At the DFT-HSE06 level, the complex formed by a Zr dopant on a Si site and a C dopant on an O site (Zr$_{Si}$–C$_{O}$) in quartz (SiO$_2$) (space group #154) shows a binding energy E$_b$ (positive means attraction) for Fermi level in the middle of the gap of -0.53 eV and a binding energy E$_b$ (positive means attraction) for neutral pair from neutral constituents of -0.53 eV.
At the DFT-r2SCAN level, AuCu$_2$Y$_4$Sb$_8$ (space group #121) shows a resistivity × MFP, worst axis of 38.0 ×10⁻¹⁶ Ω m².
At the r²SCAN+U level, PtMgCu$_2$O$_4$ (space group #65) shows a computed minimum direct band gap of 1.08 eV.
At the r²SCAN+U+rVV10 shifted to the HSE06 gap level, Fe$_2$TlNaI$_8$ (space group #12) shows a RI at 589 nm (vibration direction 41° from a) of 2.55, an index of refraction at 589 nm along a principal axis tilted 13° from b of 2.62 and a refractive index n for 589 nm light polarised at 39° to the c axis of 2.73.
At the DFT-r2SCAN level, UCr$_2$K$_2$S$_6$ (space group #12) shows a net magnetic moment μ of 0.7 μB per atom.
At the RPA+ on r²SCAN's orbitals level, the Ni–vacancy pair moving on the Zn sublattice in ZnO (wurtzite, 2- charge state, unpaired electrons: 2) (remark: this method missed its lab check) shows an energy barrier for diffusion within the (0 0 1) plane of 1.01 eV.
According to DFT-r2SCAN, AlAu$_5$Ag$_4$ (space group #123) has a minimum Au–Al interatomic distance of 2.68 Å and a minimum Ag–Au interatomic distance of 2.89 Å.
At the DFT-HSE06 level, TiB$_2$O$_5$ (space group #14) shows a computed minimum direct band gap of 3.82 eV.
As measured, Bi2Te3 (R-3m) has a formation enthalpy of -79.21 kJ/mol, or -0.1642 eV/atom (powder, 298 K, EMF of concentration cells). According to rev-vdW-DF2, rhombohedral Bi2Te3 (space group R-3m) has a formation energy of -0.2 eV per atom.
At the DFT (LDA) level, Cu$_4$LaP$_2$ (space group #166) shows a net magnetic moment μ of 0.0 μB per atom.
According to DFT-HSE06, Ba2SrAs2 (space group P-3m1) (-0.75% biaxial strain in the (0001) plane) has a lowest zone-centre optic mode frequency (negative when imaginary) of 70.23 cm^-1.
As measured, FeKP2O7 (P21/c) has a volume of 13.10 Å³/atom (diffraction). At the r²SCAN+U level, FeKP$_2$O$_7$ (space group #14) shows a mean atomic volume of 13 Å3/atom.